Simulation summary

hybrid DFT (HSE06) predicts that C<sub>18</sub>H<sub>19</sub>I<sub>2</sub>FeN<sub>6</sub>O<sub>3</sub>S<sub>2</sub> [Cc, #9] has a maximum site-projected spin moment of 4.023 Bohr magnetons.
Experiment gives CuF2 (P21/c) an ordered moment of 0.75 μB (for Cu, at 1.9 K, by neutron diffraction, on a powder). r2SCAN+D3(BJ)+SOC gives CuF2 [Cmce] (remark: not the ground state) a maximum site-projected spin moment of 0.773 Bohr magnetons and a maximum absolute local orbital moment of 0.080 Bohr magnetons.
DFT-PBEsol predicts that Ba<sub>3</sub>NiO<sub>4</sub> [R-3c, #167] (-1.2% uniaxial strain along [11-20]) has a maximum site-projected spin moment of 1.228 Bohr magnetons, a strain energy of 0.921 meV atom⁻¹ and a uniaxial stress (+ tensile, − compressive) of -1.401 GPa.
HSE12s predicts that CaCo<sub>2</sub>O<sub>6</sub> [P-31m, #162] (+2.25% uniaxial strain along [11-20], other dimensions held) has a maximum site-projected spin moment of 1.136 Bohr magnetons and a uniaxial stress (+ tensile, − compressive) of 5.102 GPa.
BEEF-vdW gives KNaPuCl<sub>6</sub> [Cm, #8] (+3% biaxial strain in the (001) plane) a maximum site-projected spin moment of 4.329 Bohr magnetons.
DFT (r2SCAN) predicts that NiBF<sub>5</sub> [C2/c, #15] (remark: not the ground state) has a maximum site-projected spin moment of 1.767 Bohr magnetons.
r2SCAN+rVV10 gives Au substituting for Cu in Mg5CuO6 [C2/m] (1 in 4) a maximum site-projected spin moment of 0.670 Bohr magnetons.
DFT (r2SCAN) predicts that RbVP<sub>2</sub>S<sub>7</sub> [C2, #5] has a maximum site-projected spin moment of 1.806 Bohr magnetons.
LDA+U predicts that Mn<sub>2</sub>NiO<sub>8</sub> [P-3, #147] has a maximum site-projected spin moment of 1.658 Bohr magnetons.
vdW-DF2 predicts that tetragonal Ba<sub>2</sub>CoSi<sub>2</sub>O<sub>7</sub> has a maximum site-projected spin moment of 2.551 Bohr magnetons.
WC gives Fe3GaAl2 [P4/mmm] a maximum site-projected spin moment of 0.772 Bohr magnetons.
hybrid DFT (HSE06) predicts that FeS<sub>2</sub>I [C2/m, #12] (+3% biaxial strain in the (001) plane) has a maximum site-projected spin moment of 1.265 Bohr magnetons.
hybrid DFT (HSE06) predicts that HoH<sub>3</sub>O<sub>3</sub> [P6<sub>3</sub>/m, #176] has a maximum site-projected spin moment of 3.942 Bohr magnetons.
DFT-PBEsol predicts that TiV<sub>2</sub>MoO<sub>6</sub> [R3, #146] (-2.4% biaxial strain in the (11-20) plane) has a maximum site-projected spin moment of 1.235 Bohr magnetons, a strain energy of 6.996 meV atom⁻¹ and a mean in-plane normal stress in the tension-positive convention of -4.213 GPa.
DFT (r2SCAN) predicts that MgMn3SeTe3 [Amm2] (on the lattice of MgZn3SeTe3) has a maximum site-projected spin moment of 4.452 Bohr magnetons.
BLYP gives MnTiF<sub>6</sub> (manganese fluorotitanate) [P-1, #2] (-1% biaxial strain in the (010) plane) a maximum site-projected spin moment of 4.511 Bohr magnetons.
PBEsol+SOC gives RbKNaCuF<sub>6</sub> [F-43m, #216] a maximum site-projected spin moment of 1.075 Bohr magnetons and a maximum absolute local orbital moment of 0.095 Bohr magnetons.
In the lab, Ni2GeO4 (spinel, Fd-3m) at ambient pressure shows an ordered moment of 2.2 μB (for Ni, neutron diffraction). hybrid DFT (HSE06) gives Ni2GeO4 [Fd-3m] (at 7.5 GPa) a maximum site-projected spin moment of 1.703 Bohr magnetons and a median ħω of optical transitions of 11.73 eV.
OFR2 predicts that Ca<sub>2</sub>CrTaO<sub>6</sub> [C2/m, #12] has a maximum site-projected spin moment of 2.718 Bohr magnetons.